Computed values

1. TlFeBr3 (Imma, #74): r2SCAN meta-GGA calculated density 5.94 g/cm^3, ΔE vs. competing phases 49 meV/atom, cohesive energy of the solid 2.94 eV atom⁻¹
2. LaCoH6 (R-3m, #166): r2SCAN meta-GGA calculated density 5.03 g/cm^3, ΔE vs. competing phases -55 meV/atom, cohesive energy of the solid 3.30 eV atom⁻¹
3. Ba2BiNbN2 (P21/m): r²SCAN+rVV10 calculated density 6.32 g/cm^3, ΔE vs. competing phases 137 meV/atom, cohesive energy of the solid 5.02 eV atom⁻¹
4. Tl2Sr3Pb2F12 (C2/m, #12): r2SCAN meta-GGA calculated density 6.16 g/cm^3, cohesive energy of the solid 4.55 eV atom⁻¹
5. K2HfI6 (P-3m1, #164): r2SCAN meta-GGA calculated density 4.20 g/cm^3, cohesive energy of the solid 3.06 eV atom⁻¹
6. Hf3Ti2Ga3H (P6_3/mcm, #193): r2SCAN meta-GGA calculated density 9.67 g/cm^3, ΔE vs. competing phases 10 meV/atom, cohesive energy of the solid 4.93 eV atom⁻¹, density of states at the Fermi level 0.21 per eV per atom
7. CeNi2Al (P6_3/mmc, #194): r2SCAN meta-GGA calculated density 7.07 g/cm^3, cohesive energy of the solid 4.71 eV atom⁻¹, density of states at the Fermi level 0.758 per eV per atom
8. ZnGa2GeN4 (I-42m, #121): r2SCAN meta-GGA calculated density 6.10 g/cm^3, cohesive energy of the solid 4.26 eV atom⁻¹
9. vanadium diphosphide (C2/m, #12): r2SCAN meta-GGA calculated density 4.59 g/cm^3, ΔE vs. competing phases -4 meV/atom, cohesive energy of the solid 4.47 eV atom⁻¹, density of states at the Fermi level 0.11 per eV per atom; vs lab value: density = 4.557 g/cm³ (X-ray)
10. magnesium hexafluorostannate (Fm-3m, #225): r²SCAN+rVV10 calculated density 3.52 g/cm^3, ΔE vs. competing phases 25 meV/atom, cohesive energy of the solid 4.51 eV atom⁻¹
11. ThCo2B2 (I4/mmm): r2SCAN meta-GGA calculated density 9.80 g/cm^3, ΔE vs. competing phases -57 meV/atom, cohesive energy of the solid 6.03 eV atom⁻¹, density of states at the Fermi level 0.33 per eV per atom
12. KSrBi (F-43m): DFT (PBE) calculated density 4.07 g/cm^3, ΔE vs. competing phases 33 meV/atom, cohesive energy of the solid 2.31 eV atom⁻¹
13. ZrCoPb (P-62m, #189): r2SCAN meta-GGA calculated density 10.71 g/cm^3, ΔE vs. competing phases 98 meV/atom, cohesive energy of the solid 4.57 eV atom⁻¹, density of states at the Fermi level 0.25 per eV per atom
14. hafnium(IV) carbide (P6_3/mmc, #194): r2SCAN meta-GGA calculated density 11.98 g/cm^3, cohesive energy of the solid 7.52 eV atom⁻¹, density of states at the Fermi level 0.211 per eV per atom; vs lab value: HfC (NaCl type, Fm-3m): cohesive energy = 8.225 eV per atom; HfC (rock salt, Fm-3m): density = 12.67 g/cm³ (theoretical density)
15. YCuS2 (P3m1, #156): r2SCAN meta-GGA calculated density 4.44 g/cm^3, ΔE vs. competing phases 5 meV/atom, cohesive energy of the solid 5.08 eV atom⁻¹
16. MgCu2-type SrAl2 (Fd-3m, #227): DFT (PBEsol) calculated density 3.408 g/cm^3, mean nearest-neighbour (NN) spacing 3.067 Å, lattice parameter along the a axis 8.203 Å, average Sr-site bond length (16 nearest neighbors) 3.438 Å; vs lab value: a = 8.325 Å; SrAl2 (orthorhombic, Imma): density = 3.12 g/cm³
17. CsCl-type LaTl (Pm-3m, #221): DFT (PBE) calculated density 8.95 g/cm^3, ΔE vs. competing phases -36 meV/atom, cohesive energy of the solid 3.54 eV atom⁻¹, density of states at the Fermi level 0.87 per eV per atom
18. CsSrAs (P4/nmm): r²SCAN+rVV10 calculated density 4.04 g/cm^3, ΔE vs. competing phases -60 meV/atom, cohesive energy of the solid 2.95 eV atom⁻¹
19. SrNbO3 (Fd-3m, #227): r2SCAN meta-GGA calculated density 5.12 g/cm^3, ΔE vs. competing phases 221 meV/atom, cohesive energy of the solid 6.22 eV atom⁻¹, density of states at the Fermi level 0.57 per eV per atom
20. CsPrCdTe3 (Cmcm, #63): r²SCAN+rVV10 calculated density 5.50 g/cm^3, ΔE vs. competing phases -22 meV/atom; vs lab value: density = 5.515 g/cm³ (orthorhombic, calculated from X-ray cell)
21. Ag4Br5Cl (Cm, #8): r²SCAN+rVV10 calculated density 5.69 g/cm^3, ΔE vs. competing phases 54 meV/atom, cohesive energy of the solid 2.50 eV atom⁻¹
22. LiNiGaF6 (P42nm): r2SCAN meta-GGA calculated density 4.37 g/cm^3, ΔE vs. competing phases -11 meV/atom, cohesive energy of the solid 4.37 eV atom⁻¹
23. Li2NiTiO4 (I-4m2): r2SCAN meta-GGA calculated density 4.44 g/cm^3, ΔE vs. competing phases 35 meV/atom, cohesive energy of the solid 5.39 eV atom⁻¹
24. UNi4Al (Cmmm, #65): r2SCAN meta-GGA calculated density 10.03 g/cm^3, ΔE vs. competing phases 5 meV/atom, cohesive energy of the solid 5.00 eV atom⁻¹, density of states at the Fermi level 0.79 per eV per atom